Computed values

compound	symmetry	experiment	method	result
monoclinic Fe2Ir	C2/m, monoclinic	-	DFT (r2SCAN)	shear modulus 92.9 GPa; Young's modulus 245 GPa; Poisson's ratio 0.32; mass density 12.9 g/cm^3; bulk modulus 225 GPa; A^U 1.5
SrNiCuGe	R3m	-	DFT (r2SCAN)	shear modulus 32.7 GPa; Young's modulus 85.4 GPa; Poisson's ratio 0.31; mass density 5.96 g/cm^3; bulk modulus 69.6 GPa; A^U 2.8
triclinic calcium carbonate (CaCO3)	P-1, triclinic	CaCO3 (calcite, R-3c): shear modulus = 32 GPa, Young's modulus = 84 GPa (polycrystal, quasi-isotropic average)	DFT (r2SCAN)	shear modulus 29 GPa; Young's modulus 77 GPa
orthorhombic MnCo4Al3	Pmmm, orthorhombic	-	DFT (r2SCAN)	shear modulus 119 GPa; Young's modulus 290 GPa; Poisson's ratio 0.22; mass density 6.71 g/cm^3; bulk modulus 171 GPa; A^U 0.59
Ni2InAs	Pbcm	-	DFT (r2SCAN)	shear modulus 42.9 GPa; Young's modulus 116 GPa; Poisson's ratio 0.35; mass density 8.29 g/cm^3; bulk modulus 130 GPa; A^U 1.3
rhombohedral As2Te2S	R-3m, rhombohedral	-	r2SCAN+rVV10	shear modulus 23.4 GPa; Young's modulus 58.1 GPa; Poisson's ratio 0.24; mass density 5.66 g/cm^3; bulk modulus 32.5 GPa; A^U 2.7
rhombohedral platinum(IV) sulfide (PtS2)	R-3m, rhombohedral	-	r2SCAN+D4	shear modulus 25 GPa; Young's modulus 65 GPa
tetragonal Ta5VW2	I4/mmm, tetragonal	-	DFT (r2SCAN)	shear modulus 64.8 GPa; Young's modulus 176 GPa; Poisson's ratio 0.36; mass density 16.2 g/cm^3; bulk modulus 212 GPa; A^U 0.07
hexagonal BaGdZn3GaO7	P63mc, hexagonal	-	DFT (r2SCAN)	shear modulus 43.1 GPa; Young's modulus 116 GPa; Poisson's ratio 0.35; mass density 6.13 g/cm^3; bulk modulus 126 GPa; A^U 0.07
tetragonal Ca2RhIr3Ga4	P-4m2, tetragonal	-	DFT (r2SCAN)	shear modulus 34.0 GPa; Young's modulus 93.6 GPa; Poisson's ratio 0.38; mass density 9.51 g/cm^3; bulk modulus 128 GPa; A^U 0.17
Tl2S	Fd-3m	-	r2SCAN+rVV10	shear modulus 9 GPa; Young's modulus 24 GPa
ilmenite-type manganese metastannate	-	-	r2SCAN+U+rVV10	shear modulus 58 GPa; Young's modulus 156 GPa
Ba6IrN	C2/m	-	r2SCAN+rVV10	shear modulus 8.3 GPa; Young's modulus 20.9 GPa; Poisson's ratio 0.26; mass density 4.89 g/cm^3; bulk modulus 13.5 GPa; A^U 2.2
tetragonal Y5Rh4Ir	P4/mmm, tetragonal	-	DFT (r2SCAN)	shear modulus 33.0 GPa; Young's modulus 90.7 GPa; Poisson's ratio 0.37; mass density 8.73 g/cm^3; bulk modulus 121 GPa
tetragonal TiGe2V2O10	P42/mnm, tetragonal	-	r2SCAN+U	shear modulus 138 GPa; Young's modulus 350 GPa
tetragonal Ti2Ga3	P4/m, tetragonal	-	DFT (r2SCAN)	shear modulus 80 GPa; Young's modulus 196 GPa
tetragonal Ti4NbGe3	I4/mcm, tetragonal	-	DFT (r2SCAN)	shear modulus 73 GPa; Young's modulus 187 GPa
VB3	Amm2	-	DFT (r2SCAN)	shear modulus 242 GPa; Young's modulus 566 GPa; Poisson's ratio 0.17; mass density 4.63 g/cm^3; bulk modulus 284 GPa; A^U 0.08
cubic Mg3GaN	Pm-3m, cubic	-	DFT (r2SCAN)	shear modulus 59.3 GPa; Young's modulus 143 GPa; Poisson's ratio 0.21; mass density 3.37 g/cm^3; bulk modulus 81.0 GPa; A^U 0.25
C54 TiGe2	Fddd	density = 6.69 g/cm³ (TiSi2 type, X-ray)	DFT (r2SCAN)	shear modulus 91.6 GPa; Young's modulus 220 GPa; Poisson's ratio 0.20; mass density 6.75 g/cm^3; bulk modulus 119 GPa; A^U 0.30
trigonal tristrontium diantimonide (Sr3Sb2)	P-3m1, trigonal	-	r2SCAN+rVV10	shear modulus 15.8 GPa; Young's modulus 40.7 GPa; Poisson's ratio 0.29; mass density 4.41 g/cm^3; bulk modulus 30.5 GPa; A^U 1.2
orthorhombic SrCaMgAsP	Cmc21, orthorhombic	-	r2SCAN+rVV10	shear modulus 32.2 GPa; Young's modulus 79.0 GPa; Poisson's ratio 0.23; mass density 3.34 g/cm^3; bulk modulus 45.7 GPa; A^U 0.77
monoclinic CaMg3Ga	P21/m, monoclinic	-	DFT (r2SCAN)	shear modulus 26.0 GPa; Young's modulus 63.6 GPa; Poisson's ratio 0.22; mass density 2.46 g/cm^3; bulk modulus 37.8 GPa; A^U 0.55
CoNi	R-3m	CoNi (fcc, Fm-3m): shear modulus = 69.6 GPa, Young's modulus = 183.4 GPa (tensile test)	DFT (r2SCAN)	shear modulus 107 GPa; Young's modulus 277 GPa; Poisson's ratio 0.29; mass density 9.22 g/cm^3; bulk modulus 222 GPa; A^U 1.1
rhombohedral Li2SrCu2P2	R-3m, rhombohedral	-	DFT (r2SCAN)	shear modulus 50 GPa; Young's modulus 120 GPa
Hf3NiAu2Al3	P-62m	-	DFT (r2SCAN)	shear modulus 75.0 GPa; Young's modulus 194 GPa; Poisson's ratio 0.29; mass density 11.4 g/cm^3; bulk modulus 155 GPa; A^U 0.70
LaMgPd4	F-43m	-	DFT (r2SCAN)	shear modulus 34.8 GPa; Young's modulus 95.0 GPa; Poisson's ratio 0.37; mass density 8.75 g/cm^3; bulk modulus 118 GPa; A^U 0.10
BaSn(AsO4)2	C2/m	-	DFT (r2SCAN)	shear modulus 35.9 GPa; Young's modulus 89.3 GPa; Poisson's ratio 0.25; mass density 4.86 g/cm^3; bulk modulus 49.1 GPa; A^U 1.1
monoclinic ordered WTe0.5Se1.5	Pm, monoclinic	-	r2SCAN+rVV10	shear modulus 27.7 GPa; Young's modulus 69.1 GPa; Poisson's ratio 0.25; mass density 8.87 g/cm^3; bulk modulus 28.6 GPa; A^U 7.9
inverse spinel nickel gallium oxide	Imma, orthorhombic	-	r2SCAN+U	shear modulus 65.9 GPa; Young's modulus 177 GPa; Poisson's ratio 0.35; mass density 6.01 g/cm^3; bulk modulus 191 GPa; A^U 0.99
rock-salt nickel monoxide	-	shear modulus = 90.77 GPa (single crystal, 298 K), Young's modulus = 220 GPa (298 K, fully dense)	r2SCAN+U	shear modulus 106 GPa; Young's modulus 273 GPa
trigonal zirconium(IV) molybdate (ZrMo2O8)	P-3m1, trigonal	ZrMo2O8 (monoclinic, C2/c): density = 4.771 g/cm³ (powder, X-ray density, X-ray diffraction); ZrMo2O8 (α, P-31c): bulk modulus = 17 GPa	DFT (r2SCAN)	shear modulus 12.3 GPa; Young's modulus 32.4 GPa; Poisson's ratio 0.32; mass density 3.71 g/cm^3; bulk modulus 16.1 GPa; A^U 6.8